Calculated properties

[hybrid DFT (HSE06)] Ag3Se4V (P-43m): computed bandgap energy = 1.6 eV
[PBEsol+DMFT] Ti6C2O (P42/mnm): computed bandgap energy = 0.0 eV
[hybrid DFT (HSE06)] InAlB2N4 (Pmm2): computed bandgap energy = 3.6 eV
[hybrid DFT (HSE06)] Ge2SnSr2 (P4/mbm): computed bandgap energy = 0.0 eV
[DFT (r2SCAN)] LaMn2Si2 (I4/mmm): computed bandgap energy = 0.0 eV
[r2SCAN+rVV10] AgCuIn8Ni2 (P422), (110) face, 13.9 Å thick film: computed bandgap energy = 0.0 eV
[r2SCAN+D3(BJ)] Br2ISn (C2/m), biaxial ε∥ = -1%, (001) plane: computed bandgap energy = 2.2 eV
[DFT (r2SCAN)] Cr2Rh9Pt (P-1): computed bandgap energy = 0.0 eV
[hybrid DFT (HSE06)] Be4MgSe5 (I-4): computed bandgap energy = 3.6 eV
[hybrid DFT (HSE06)] Ca5VO6 (C2/m), -1% uniaxial strain along [010] (remark: not the ground state): computed bandgap energy = 2.7 eV
[HSE06+D3] Dy2GeI2 (R-3m) (remark: 4f levels left out): computed bandgap energy = 0.4 eV
[hybrid DFT (HSE06)] InYPd5AsP (P4mm): computed bandgap energy = 0.0 eV
[hybrid DFT (HSE06)] Ga4O8V (C2/m): computed bandgap energy = 3.2 eV
[DFT (r2SCAN)] BeC2Lu2 (I4/mmm): computed bandgap energy = 0.0 eV
[DFT (LDA)] Cu2I6Te (R-3): computed bandgap energy = 1.1 eV
[mBEEF] Ru2SiTi (Fm-3m): computed bandgap energy = 0.3 eV; vs measured: band gap = 0.24 eV (polycrystal)
[DFT (r2SCAN)] MnPt7Sb2 (I4/mmm): computed bandgap energy = 0.0 eV
[G0W0@r2SCAN] α-IO7Sb5, structure relaxed with r2SCAN+rVV10: computed bandgap energy = 4.2 eV; vs measured: optical gap = 3.3 eV (2MC, single crystal, 298 K, optical absorption edge)
[BEEF-vdW] Sb2O3 (P21/m), at 8 GPa: computed bandgap energy = 2.3 eV; vs measured: Sb2O3 (senarmontite, Fd-3m) at ambient pressure: band gap = 4.2 eV
[HISS+SOC] Ge3Sn5 (P1): computed bandgap energy = 0.0 eV
[DFT (r2SCAN)] Gd2Te3 (Pnma): computed bandgap energy = 0.4 eV
[hybrid DFT (HSE06)] Cl4CoNi (P2/m): computed bandgap energy = 4.2 eV
[hybrid DFT (HSE06)] AsAuFr2 (Cmcm): computed bandgap energy = 1.3 eV
[r2SCAN+rVV10] Bi2GaIn (I-42d): computed bandgap energy = 0.0 eV
[hybrid DFT (HSE06)] B6LiSi (Cmce): computed bandgap energy = 2.4 eV
[DD-r2SCANH] Sm2O3 (C2/m), on the r2SCAN structure (remark: 4f levels left out): computed bandgap energy = 6.2 eV; vs measured: Sm2O3 (B-form, C2/m): optical gap = 5.04 eV (film, 298 K, UV absorption edge)
[GW (G0W0@r2SCAN)] O6PbTi2 (C2/m): computed bandgap energy = 2.4 eV
[DFT (r2SCAN)] Mn12Ti (P-4m2): computed bandgap energy = 0.0 eV
[DFT (r2SCAN)] PdTh (Pnma): computed bandgap energy = 0.0 eV
[hybrid DFT (HSE06)] GdKNaS4Sc (P2/m): computed bandgap energy = 2.8 eV
[r2SCANh] CdTiO3 (I4/mcm): computed bandgap energy = 3.1 eV; vs measured: CdTiO3 (phase not stated): band gap = 2.8 eV
[SCAN] O6Pb2ScTa (Amm2): computed bandgap energy = 3.2 eV